Q: What does LDA+U give for a nanosheet of PuBr3 (plutonium tribromide) in Cmcm, no. 63 (1-layer)?
A: The largest on-site spin moment is 4.781 Bohr magnetons.

Task: estimate the LDA+U result for Bi1 Er1 Pd1 in F-43m, no. 216.
Answer: largest on-site spin moment 2.941 Bohr magnetons

Task: estimate the vdW-DF result for Fe1 O3 Pt1 in Cmmm, no. 65.
Answer: largest on-site spin moment 3.741 Bohr magnetons

Q: What does HSE03 give for Co2 Cr1 Ga1 O6 in R3, no. 146 (-1.6% equibiaxial strain in (0001))?
A: The largest on-site spin moment is 2.808 Bohr magnetons and the median ħω of optical transitions is 4.223 eV.

Q: What does HSE06 give for Cr3 Se4 in P-1, no. 2?
A: The largest on-site spin moment is 3.436 Bohr magnetons.
Measurements on Cr3 Se4 (C2/m) find an ordered moment of 3 μB (for Cr, 4.2 K, Cr II site).

Task: estimate the HSEsol result for a (101)-oriented Ni8 Ru1 surface in I4/mmm, no. 139 (12.7-Å-thick slab).
Answer: largest on-site spin moment 1.790 Bohr magnetons

Task: estimate the HISS result for Dy1 Mn2 O6 in P-31m, no. 162.
Answer: largest on-site spin moment 5.508 Bohr magnetons

Q: What does MS-B86bl give for a (11-20)-oriented Ir2 O6 Y1 surface in P-31m, no. 162 (5.2-Å-thick slab) (remark: not the ground state)?
A: The largest on-site spin moment is 0.799 Bohr magnetons.

Q: What does PBEsol give for Si substituting for Al in Sr2FeAlO6 in P4/mmm (1 in 4)?
A: The largest on-site spin moment is 2.457 Bohr magnetons.

Q: What does r2SCAN give for Co2P2O7 in C2/m?
A: The largest on-site spin moment is 2.682 Bohr magnetons.

Q: What does PBEsol+SOC give for Cs1 Nd1 S2 in P6_3/mmc, no. 194 (+3% equibiaxial strain in (0001))?
A: The largest on-site spin moment is 2.879 Bohr magnetons and the maximum absolute m_orb over all atomic sites is 1.987 Bohr magnetons.

Task: estimate the PBEsol result for LaCrO3 (lanthanum chromium oxide) in R-3c, no. 167 (-3% equibiaxial strain in (10-10)).
Answer: largest on-site spin moment 2.486 Bohr magnetons, strain energy E_s 21.97 meV per atom and average in-plane stress (σ_xx + σ_yy)/2 (tensile > 0) -10.52 GPa
In the lab, unstrained LaCrO3 (perovskite, Pnma) shows an ordered moment of 2.8 μB (for Cr).

Q: What does GAM give for a (100)-oriented Mn2 O8 W1 Zr1 surface in Cmmm, no. 65 (9.7-Å-thick slab) (remark: not the ground state)?
A: The largest on-site spin moment is 4.459 Bohr magnetons.

Q: What does LAK give for Li1 Lu2 O6 Ru1 in P2_1/c, no. 14?
A: The largest on-site spin moment is 2.174 Bohr magnetons.

Task: estimate the HSE06 result for Fe1 Mg2 O4 in Cmmm, no. 65 (120° spiral spin structure).
Answer: largest on-site spin moment 2.069 Bohr magnetons

Task: estimate the HSE06 result for cubic cesium silver iron chloride (remark: not the ground state).
Answer: largest on-site spin moment 4.175 Bohr magnetons
Experiment gives it an ordered moment of 3.5 μB (for Fe, 1.5 K, neutron powder diffraction).

Q: What does LDA give for a Zn(Al) center in CuAlBr4 (copper(I) tetrabromoaluminate) in P-42c, no. 112 (1 out of 4)?
A: The largest on-site spin moment is 0.165 Bohr magnetons.

Q: What does r2SCAN give for Li2EuGeS4 in I-42m (-0.75% biaxial strain in the (100) plane)?
A: The largest on-site spin moment is 6.541 Bohr magnetons.

Q: What does LDA+U give for Br4 Cs2 I2 Mn1 Sr1 in I4/mmm, no. 139?
A: The largest on-site spin moment is 4.555 Bohr magnetons.

Q: What does mBJ give for Mg7 Mn1 O8 in P4/mmm, no. 123?
A: The largest on-site spin moment is 4.494 Bohr magnetons and the median ħω of optical transitions is 13.46 eV.

Q: What does TASK give for I substituting for Se (next to 3 Ti) in TiSn2S2Se4 in P-3m1 (1 in 16)?
A: The largest on-site spin moment is 0.370 Bohr magnetons.

Task: estimate the MS0 result for fergusonite dysprosium niobate.
Answer: largest on-site spin moment 4.804 Bohr magnetons

Task: estimate the HSE06 result for Ba2 F6 Fe1 Pb1 in P4/mmm, no. 123.
Answer: largest on-site spin moment 3.456 Bohr magnetons

Task: estimate the LDA+U result for Co1 O2 Se2 Sr2 Zn1 in P3m1, no. 156 (-0.5% uniaxial deformation along [11-20]) (remark: not the ground state).
Answer: largest on-site spin moment 2.456 Bohr magnetons